Computed values

[r2SCAN + SOC] AgCuInGaTe₄ (I4̄) (remark: The undoped crystal's own electrons and holes change the coefficient by 10 μV/K or more up to 10¹⁸ per cm³ at 600 K and up to 10¹⁹ at 900 K, and the second set's often at heavier doping and lower temperature too. Those values, of which some even have their sign reversed, hang on the gap, and on giving electrons and holes the same relaxation time. r2SCAN usually makes a gap too narrow. HSE06 gives these bands a gap of 0.90 eV): undoped conductivity over relaxation time (a, 300 K) = 0.00021 ×10¹⁸ per Ω m s, undoped conductivity over relaxation time (a, 600 K) = 0.039 ×10¹⁸ per Ω m s, undoped conductivity over relaxation time (a, 900 K) = 0.27 ×10¹⁸ per Ω m s, undoped conductivity over relaxation time (c, 300 K) = 0.00022 ×10¹⁸ per Ω m s, undoped conductivity over relaxation time (c, 600 K) = 0.039 ×10¹⁸ per Ω m s, undoped conductivity over relaxation time (c, 900 K) = 0.26 ×10¹⁸ per Ω m s
[r²SCAN] RbBi3O4Br2 (Amm2): nearest neighbours (Bi–O) = 2.19 Å, nearest neighbours (Rb–O) = 2.83 Å, nearest neighbours (Rb–Br) = 3.36 Å, nearest neighbours (Bi–Br) = 3.40 Å
[r2SCAN+rVV10] C₆H₁₂CaO₁₂Zn (C2/c): layer electron affinity = 1.75 eV, layer thickness between outermost nuclei = 6.58 Å, layer spacing in the crystal = 5.72 Å, shortest contact between layers = 1.85 Å
[r²SCAN] ScMnCuSi₂ (I4̄m2): log moment slope with log volume = 0.78, hydrostatic bulk modulus = 114 GPa
[r2SCAN+rVV10 with HSE06 band edges] Ag₂MgSiTe₄ (I4̄2m), V_Te (remark: further charges may be stable): zero phonon line (electron capture at charge +1) = 1.00 eV, relaxation energy (electron capture at charge +1) = 0.51 eV, mean phonon energy (electron capture at charge +1) = 24 meV, lower bound on the Huang Rhys factor (electron capture at charge +1) = 20.8, classical barrier to nonradiative capture (electron capture at charge +1) = 0.12 eV, emission peak if radiative (electron capture at charge +1) = 0.49 eV
[r²SCAN] CaZrRh2 (P4/mmm): unscreened plasma energy of free electrons = 4.22 eV, least unscreened plasma energy over polarisations = 3.89 eV, lowest plasmon = 10.87 eV, plasmonic quality −ε1/ε2 at 633 nm = 0.24, sunlight absorbed by an opaque piece = 42 %, daylight through a 10 nm film = 37 %
[r²SCAN] PtSn₂ (P2₁/c): resistivity times mean free path along worst axis = 20.7 ×10⁻¹⁶ Ω m²
[GGA-PBEsol] MgHfZn₂ (P4/mmm): density of states within about 0.4 eV of the Fermi level = 0.377 states/eV per atom
[r²SCAN] Sc₅Ir₄Pd (P4/mmm): states at the Fermi level = 0.27 per eV per atom
[OFR2] Mo₄GeC₂Sb (P6̄m2), constrained to the Nb₄GeC₂Sb lattice: density of states within about 0.2 eV of the Fermi level = 0.655 states/eV per atom
[GW (G0W0 from r2SCAN)] wolframite-type NiMoO4 (P2/c), -1% biaxial strain in the (001) plane: calculated band gap = 2.53 eV [measured: unstrained NiMoO4 (P2/c): band gap 1.7 eV (polycrystal, 295 K, optical reflectance edge)]
[r2SCAN and r2SCAN+rVV10] CsNaTe (P4/nmm): static dielectric constant = 7.5
[r²SCAN] MgGaRhO₄ (Imma), T = 600 K: median free path (heat carriers) = 74 nm, median speed (heat carriers) = 3.7 km/s, median lifetime (heat carriers) = 18 ps
[r²SCAN] MgZn2-type BaMg₂: formation energy = -0.10 eV/atom [measured: formation enthalpy -6.4 kJ/mol (MgZn2 type (C14), 298 K)]
[r²SCAN] Pt₂NiSn (I4/mmm): field gradient Vzz (Ni) = -2.62 ×10²¹ V/m², field gradient's asymmetry (Ni) = 0.00, quadrupole coupling size (Ni) = 10.3 MHz, highest NQR line (Ni) = 5.13 MHz, field gradient Vzz (Sn) = -2.88 ×10²¹ V/m², field gradient's asymmetry (Sn) = 0.00
[r²SCAN] CsLaP₄O₁₂ (P2₁) (remark: signs depend on the cell's orientation): piezoelectric stress coefficient (e34) = 0.01 C/m², piezoelectric stress coefficient (e36) = 0.12 C/m²
[r2SCAN+U, at 0 K, by one route] MnF₂ (Pca2₁): spontaneous polarisation = 21.4 μC/cm²
[r2SCAN+rVV10] LiBaYCl6 (P-31c): mean Bader charge (Li) = 0.92 e, mean Bader charge (Ba) = 1.65 e, mean Bader charge (Y) = 2.19 e, mean Bader charge (Cl) = -0.79 e
[r²SCAN] amorphous Al₄₂.₈₆N₁₄.₂₉O₄₂.₈₆, Au_Al, averaged over sites, Fermi level at the valence band maximum, both Au and Al referenced to their fcc phases (remark: the same calculation in HSE06 failed its lab check in oxides; a learned potential made the glass): formation energy (charge +1) = 6.95 eV, formation energy (charge 0) = 7.45 eV, formation energy (charge -1) = 9.33 eV, formation energy (charge -2) = 11.32 eV
[r²SCAN] Sc₃Pt₄Ge₄ (Immm): states at Fermi level with spin-orbit coupling = 0.33 per eV per atom
[r²SCAN] Zr3CoAl3Ge2 (P-62m) (remark: metallic, and in good metals electrons carry most of the heat): bulk over shear modulus = 1.69, longitudinal sound speed = 6.18 km/s, transverse sound speed = 3.55 km/s, mean sound speed = 3.95 km/s, Debye temperature = 458 K, minimum lattice thermal conductivity = 1.1 W/(m K)
[r²SCAN] LaPtNbO₆ (P312): volume = 13.9 Å³/atom
[HSE] Sc3BiP2 (P63/mmc): calculated band gap = 0.00 eV
[r²SCAN] Ta₄Ru₅Al (P4/mmm), 99Ru Mössbauer spectroscopy: mean isomer shift against Ru metal = -0.09 mm/s
[r2SCAN+rVV10] IrI₂Br₂ (C2/m): calculated least direct gap = 0.44 eV
[r2SCAN+rVV10] La₄PdPTe₂ (P2/m): wavelength (dip in reflectance) = 420 nm, reflectance (dip in reflectance) = 29 %
[GGA-PBEsol] In₂GaAlP₄ (Cm): highest zone-centre vibration of the computed cell = 420.6 cm⁻¹
[r²SCAN] Ni7InP2 (I4/mmm): permittivity at 633 nm (ε1) = -6.2, permittivity at 633 nm (ε2) = 18
[r²SCAN] Rb₂MgHgF₆ (Fm3̄m): formation energy = -2.88 eV/atom
[r²SCAN] Ba₃YB₉O₁₈ (P6₃/m): elastic constant (C11) = 157 GPa, elastic constant (C12) = 56.6 GPa, elastic constant (C13) = 27.8 GPa, elastic constant (C33) = 56.5 GPa, elastic constant (C44) = 18.4 GPa
[r2SCAN+rVV10] NbCl₅ (P2₁/c): energy above hull = 0.0 meV/atom, cohesive energy = 3.80 eV/atom, density = 2.86 g/cm³ [measured: NbCl5 (C2/m): density 2.75 g/cm³ (given as specific gravity)]
[HSE] NaS (P1̄), constrained to the NaSe lattice: calculated smallest direct gap = 2.817 eV